Computed values

- Ba2SrO3 (space group Immm), holes: HSE06 with spin–orbit coupling Seebeck coefficient at 600 K (doping 1e+18 per cm³) 757 μV/K, Seebeck coefficient at 600 K (doping 1e+19 per cm³) 559 μV/K, Seebeck coefficient at 600 K (doping 1e+20 per cm³) 361 μV/K, Seebeck coefficient at 600 K (doping 1e+21 per cm³) 163 μV/K
- CrSnSbO6 (space group P-31c): r2SCAN+U bulk over shear modulus 1.86, longitudinal sound speed 7.45 km/s, transverse sound speed 4.17 km/s, mean sound speed 4.64 km/s, Debye temperature 621 K, minimum lattice thermal conductivity 1.8 W/(m K)
- ScTa4B6 (space group Cmmm), (001) facet, outermost layer a half layer of Ta2B4, subsurface ScTa2B2: r2SCAN tensile surface stress averaged over directions 2.6 N/m
- V5Ru6Ge (space group P2/m): r2SCAN shear modulus 107 GPa, Young's modulus 281 GPa, Poisson ratio 0.32, density 9.63 g/cm³, hydrostatic bulk modulus 259 GPa, universal anisotropy index 0.50
- Mg2Ag2Au (space group C2/m): r2SCAN interband ε2 (0.5 eV) 35, interband ε2 (0.75 eV) 43, interband ε2 (1 eV) 49, interband ε2 (1.25 eV) 22, interband ε2 (1.5 eV) 13, interband ε2 (2 eV) 11
- Ba7LaRh3 (space group R3m): r2SCAN+rVV10 shear modulus 6.8 GPa, Young's modulus 17.5 GPa, Poisson ratio 0.29, density 4.83 g/cm³, hydrostatic bulk modulus 12.9 GPa, universal anisotropy index 1.4
- RbPmTe4 (space group P4/nbm): r2SCAN+rVV10 distance to the next valence band 0.72 eV
- CoMn2(PO4)3 (space group P-1): r2SCAN+U other spins edge below the valence band top 0.03 eV, other spins edge above the conduction band bottom 0.02 eV
- Bi4Te3S3 (space group R3m): r2SCAN+D4 bulk modulus 30 GPa
- Rb2WS4 (space group Pnma): r2SCAN+rVV10 volume 29.8 Å³ per atom; vs experiment: volume 29.87 Å³/atom (diffraction)
- Nb2NiPt9 (space group P4/mmm): r2SCAN nearest neighbours (Nb–Pt) 2.70 Å, nearest neighbours (Pt–Pt) 2.77 Å, nearest neighbours (Ni–Pt) 2.78 Å
- ordered Ca3SbAs0.5P0.5 (space group P21/c), V_P, growth conditions giving the lowest defect formation energy: r2SCAN+rVV10 with HSE06 band edges (remark: further charges may be stable) formation energy with Fermi level in mid gap 1.59 eV
- IrO2(100) on ZnWO4(010): r2SCAN+rVV10 (remark: this method failed a lab check: work of separation) work of separation 1.05 J/m²
- LuNi4Ga (space group F-43m): rMS-RPBEl formation energy -0.42 eV per atom
- Ti3Mo (space group Immm): HSE06 (remark: without LO-TO splitting) highest zone-center phonon 264 cm⁻¹
- Cs10O3Br4 (space group I4/mmm): r2SCAN+rVV10 electron density of states mass 0.41 m_e, effective density of conduction states at 300 K 6.7e+18 per cm³, distance to the next conduction band 0.23 eV, hole mass 1.4 m_e, hole density of states mass 5.9 m_e, effective density of valence states at 300 K 3.6e+20 per cm³